1. Ba2AlSi3 (barium aluminum silicide) (Imm2, orthorhombic): optB86b-vdW formation energy -0.44 eV per atom
2. AuCu3-type LuPt3: LDA formation energy -1.05 eV per atom
3. Np3Ga8 intermetallic (P6/mmm, hexagonal): r2SCAN formation energy -0.34 eV per atom
4. A15 Mo3Ga: r2SCAN+SOC formation energy -0.19 eV per atom; vs lab value: formation enthalpy -66.4 kJ/mol (powder, high-temperature direct synthesis calorimetry)